Calculated properties

## cubic TiV₃O₄ [#221], no spin
r2SCAN results
atomic volume: 9.2 Å3/atom

## 3R-CaSi₂, electron carriers
r2SCAN with spin–orbit coupling results
remark: The undoped crystal's own electrons and holes change the coefficient by 10 μV/K or more up to 10²¹ per cm³ at 300 K, up to 10²¹ at 600 K and up to 10²¹ at 900 K, and the second set's often at heavier doping and lower temperature too. Those values hang on the overlap, and on giving electrons and holes the same relaxation time. r2SCAN can close a real gap
maximum S²σ/τ at 300 K: 16 ×10¹⁰ W/(m K² s)
maximum S²σ/τ at 600 K: 45 ×10¹⁰ W/(m K² s)
maximum S²σ/τ at 900 K: 70 ×10¹⁰ W/(m K² s)

## orthorhombic BaZnCl₄ [#52]
r2SCAN+rVV10 results
avg. Bader vol. (Ba): 26.2 Å^3
avg. Bader vol. (Zn): 12.2 Å^3
avg. Bader vol. (Cl): 32.2 Å^3

## amorphous Fe76Si13B11
r2SCAN results
remark: a learned potential made the glass
mass density (ρ): 7.01 g/cc

## monoclinic SrCl₂·2H₂O [#15]
r2SCAN results
Eg (r2SCAN, no SOC): 5.97 eV

## orthorhombic Ti₂Co [#63]
r2SCAN results
small-sphere absorption in water over the 400–700 nm range: 11 μm²/μm³
small-sphere absorption in water over the 700–1350 nm range: 4.4 μm²/μm³

## tetragonal YNi₂In₂ [#129]
r2SCAN results
real part of the dielectric function at 633 nm: -6.7
optical dielectric constant (imaginary part, 633 nm): 11

## tetragonal Ta₂WCu [#123]
r2SCAN results
density of states at the Fermi level with spin-orbit coupling: 0.82 per eV per atom
atomization energy per atom with SOC: 6.59 eV per atom

## RaAgF6 [R-3m]
r2SCAN results
real part of the dielectric function at 633 nm: 4.5
optical dielectric constant (imaginary part, 633 nm): 0.34

## orthorhombic FeAl₃Si₂ [#60]
r2SCAN results
thermal pressure coefficient along the a axis at 300 K: 3.7 MPa/K
b-axis thermal pressure coefficient at 300 K: 3.7 MPa/K
thermal pressure coefficient along the c axis at 300 K: 4.2 MPa/K

## rock-salt SrS [#225]
PBE results
highest Γ-point phonon frequency including LO-TO splitting: 277 cm⁻¹
ωLO(Γ): 277 cm⁻¹
measured: zone-centre LO phonon 284 cm⁻¹ (NaCl type)

## cubic VWMoMn [#216]
r2SCAN results
density of states at the Fermi level with spin-orbit coupling: 0.63 per eV per atom

## monoclinic Ca₂RhTaO₆ [#14]
r2SCAN with spin–orbit coupling results
remark: The undoped crystal's own electrons and holes change the coefficient by 10 μV/K or more up to 10¹⁸ per cm³ at 900 K, and the second set's often at heavier doping and lower temperature too. Those values hang on the gap, and on giving electrons and holes the same relaxation time. r2SCAN usually makes a gap too narrow. HSE06 gives these bands a gap of 2.93 eV; The holes are so heavy that they may hop rather than move in bands, which the calculation assumes
intrinsic Seebeck coefficient along the direction of highest electrical conductivity at 900 K: -784 uV/K
undoped Seebeck coefficient along the second-best conducting direction at 900 K: -793 uV/K
intrinsic thermopower along the third most conductive direction at 900 K: -814 uV/K

## orthorhombic CsNpCuPo₃ [#63]
r2SCAN+rVV10 results
neptunium 6d density of states at the Fermi energy per eV per neptunium atom: 0.11
neptunium 5f density of states at the Fermi energy per eV per neptunium atom: 0.72
copper 3d density of states at the Fermi energy per eV per copper atom: 0.23
polonium 6p density of states at the Fermi energy per eV per polonium atom: 0.37

## D019 Ti₃In [#194]
r2SCAN+rVV10 results
formation energy per atom: -0.20 eV per atom

## Ba2Au3In4Sn [P-4m2], 119Sn Mössbauer spectrum
r2SCAN results
Sn IS vs. CaSnO₃ or SnO₂: 2.28 mm/s
Sn quadrupole splitting: 1.23 mm/s
Vzz(Sn): -14.8 ×10²¹ V/m²
EFG asymmetry (Sn): 0.00

## La5Pd6 [Cmmm]
r2SCAN results
remark: metallic, and in good metals electrons carry most of the heat
Pugh's ratio B/G: 4.25
longitudinal elastic wave velocity (vl): 3.45 km/s
transverse speed of sound: 1.46 km/s
Debye velocity: 1.65 km/s
TD: 169 K
theoretical minimum κL: 0.42 W/(m K)

## tetragonal Mn₃Pt₁₂Al [#123]
r2SCAN results
total magnetic moment per atom: 0.86 μ_B/atom

## orthorhombic Hf₃O₃N₂ [#36]
r2SCAN shifted to the HSE06 gap results
long-wavelength refractive index: 2.19
ε∞: 4.82
index of refraction n for 589 nm light: 2.26
long-wavelength birefringence: 0.119
optical anisotropy Δn (589 nm): 0.132
νd: 28

## tetragonal MgHf₄Co₅ [#123]
r2SCAN results
formation energy per atom: -0.31 eV per atom

## hexagonal La₂O₃ [#164], Oᵢ–Ge_La center
PBE0 results
remark: the host may rearrange around Ge_La–O_i(-3); some electrons of Ge_La–O_i(-5) may be the host's own; the host may rearrange around Ge_La–O_i(-5)
(-5/-3) thermodynamic transition level above the valence band edge: 5.24 eV

## HoGa3 [P63/mmc]
r2SCAN results
atomic volume: 18.7 Å3/atom
measured: HoGa3 (Pm-3m): volume 18.99 Å³/atom (diffraction)

## chalcopyrite ZnSiAs2 [I-42d]
an optimally tuned hybrid with spin-orbit coupling results
theoretical bandgap energy: 1.78 eV
measured: band gap 1.7 eV

## Ca3MgO4 [Cmmm], electrons
HSE06 with spin–orbit coupling results
thermoelectric power at 900 K and a carrier density of 1e+18 cm⁻³: -655 uV/K
thermoelectric power at 900 K and a carrier density of 1e+19 cm⁻³: -458 uV/K
thermoelectric power at 900 K and a carrier density of 1e+20 cm⁻³: -269 uV/K
thermoelectric power at 900 K and a carrier density of 1e+21 cm⁻³: -120 uV/K